Cu1 Sc1 Si1 in No. 189; r2SCAN with spin–orbit coupling (remark: The undoped crystal's own electrons and holes change the coefficient by 10 μV/K or more up to 10²¹ per cm³ at 300 K, up to 10²¹ at 600 K and up to 10²¹ at 900 K, and the second set's often at heavier doping and lower temperature too. Those values, of which some even have their sign reversed, hang on the overlap, and on giving electrons and holes the same relaxation time. r2SCAN can close a real gap. HSE06 gives these bands no gap); intrinsic Seebeck coefficient along the a axis at 300 K -7 μV/K; intrinsic Seebeck coefficient along the a axis at 600 K -8 μV/K; intrinsic Seebeck coefficient along the a axis at 900 K 0 μV/K; undoped thermopower at 300 K with ∇T along c -9 μV/K; undoped thermopower at 600 K with ∇T along c -13 μV/K; undoped thermopower at 900 K with ∇T along c -8 μV/K
K5 O6 Rb7 in No. 38; r2SCAN+rVV10; E above hull 87 meV/atom; cohesive energy 2.61 eV atom⁻¹; crystal density 3.08 g/cm³
Cl4 Np1 in No. 141; r2SCAN+rVV10 and HSE06; εs 14.6
Cr2 O6 Sc1 V1 in No. 146, at 300 K; r2SCAN+U; heat-carrier mean free path (median) 60 nm; v_median of heat-carrying phonons 4.3 km s⁻¹; κ-weighted median phonon relaxation time 12 ps
In2SnGeGa2Se6 in Amm2, +2.25% biaxial strain in the (001) plane; PBEsol; electronic density of states near the Fermi level (within about 0.4 eV) 0.402 states/eV per atom; ΔE vs. the undeformed cell 7.119 meV/atom; average in-plane stress (σxx + σyy)/2 (tensile > 0) 2.025 GPa
Er2 Hf1 S5 in No. 62; r2SCAN (remark: 4f levels left out); E above hull 25 meV/atom; crystal density 7.05 g/cm³; spin-orbit-corrected formation energy per atom -2.147 eV atom⁻¹
α-quartz SiO2 in P3221, Al on Si's site next to S on O's site; PBE0 (remark: Al_Si–S_O(+3) may not be converged); (+3/+2) charge transition level above the VBM 0.86 eV
La2Fe3 in P-3m1, (10-10) surface, 7.0 Å film; HISS; calculated bandgap energy 0.00 eV
AuSn in I4/mmm; r2SCAN+SOC; atomic volume 22.8 Å^3/atom [measured: AuSn (P63/mmc): volume = 22.35 Å³/atom (diffraction)]
Cl6 Na1 Ru1 Tl1 in No. 5; r2SCAN+rVV10; electron m* at 2° relative to [10−1] 22 m_0
GaAs(110) on CaSnF6(01-12); r2SCAN+rVV10; work per unit area to separate the interface into two free surfaces 0.492 J m⁻²; shortest interatomic distance across the interface 2.10 Å; interface dipole potential step ΔV 0.604 eV
LaSn3(111) on Sb2Te3(0001); r2SCAN+rVV10 (remark: this method failed a lab check: work of separation); work per unit area to separate the interface into two free surfaces 0.52 J m⁻²